Calculated properties

DFT (r2SCAN) run on MnPt2Cu6 (C2/m) finished: average Bader volume of Mn = 10.1 Å^3, average Bader volume of Pt = 18.1 Å^3, average Bader volume of Cu = 11.3 Å^3
DFT (r2SCAN) run on KBiHg2F8 (Pmmm) finished: energy above the convex hull = 36 meV per atom, atomization energy per atom = 3.09 eV atom⁻¹, crystal density = 7.26 g/cm3, formation enthalpy with spin-orbit coupling = -2.106 eV atom⁻¹
hybrid DFT (HSE06) run on monoclinic Bi2MgMnO6 (#14) finished: computed energy gap = 2.42 eV
DFT (r2SCAN) run on monoclinic NbPt2Se4STe (#8) finished: crystal density = 7.690 g/cm3, average distance from each atom to its closest neighbor = 2.502 Å, cell length a = 13.94 Å, b lattice parameter = 3.626 Å, lattice parameter c = 8.533 Å, angle between the a and c axes of the conventional cell = 106.2 deg
DFT (r2SCAN) run on monoclinic erbium disilicate (#12) finished: lattice thermal conductivity along the a axis at 300 K from the Boltzmann transport equation with r2SCAN = 10.74 W/m-K, b-axis lattice thermal conductivity at 300 K from the Boltzmann transport equation with r2SCAN = 6.54 W/m-K, c-axis phonon thermal conductivity κph at T = 300 K (Boltzmann transport equation, r²SCAN meta-GGA) = 8.40 W/m-K, phonon mean free path at 50% cumulative lattice thermal conductivity at 300 K (BTE, r2SCAN) = 62.6 nm, isotropic average of the lattice thermal conductivity tensor at 300 K without isotopic disorder (phonon Boltzmann equation, r2SCAN meta-GGA) = 8.67 W/m-K, 4ph scattering rate Γ_4ph normalised by the total rate for heat-carrying modes at 300 K (BTE with r2SCAN force constants) = 11.6 % [experiment: thermal conductivity = 4.6 W/(m K) (polycrystal, 295 K, steady-state thermoreflectance)]
hybrid DFT (HSE06) run on TiNi4Cu (F-43m) finished: compression modulus = 195 GPa
DFT (r2SCAN) run on MnRhGa2 (P4/mmm) finished: unscreened Drude plasma frequency ħω_p = 4.07 eV, first (lowest) plasmon energy = 15.97 eV, −Re(ε)/Im(ε) at a wavelength of 633 nm = 0.03, solar absorptance αs (opaque) = 39 %, visible transmittance T_vis at a film thickness of 10 nm = 21 %, average interband ε₂ between 800 and 2500 nm = 51
DD-r²SCANH with spin-orbit coupling run on ZnBe4Te5 (I-4) finished: minimum direct energy gap less the fundamental gap with the dielectric-dependent hybrid DD-r²SCANH = 0.75 eV
DFT (r2SCAN) run on monoclinic Nb2O2(Se2O5)(SeO3)2 (#7) finished: compression modulus = 36 GPa
hybrid DFT (HSE06) run on cubic CuCo4InSe8 (#216) finished: computed Eg (direct) = 1.60 eV
r²SCAN+U run on monoclinic VSb(PO4)2 (#11) finished: shear modulus μ = 29.9 GPa, Young's modulus E = 76.0 GPa, ν = 0.27, crystal density = 3.86 g/cm3, hydrostatic bulk modulus = 50.5 GPa, universal anisotropy = 3.0
r²SCAN+U run on orthorhombic CsLuFeO3 (#63) finished: c-axis hole mass mh,c = 1.6 m_e, hole mass along the a-axis = 2.2 m_e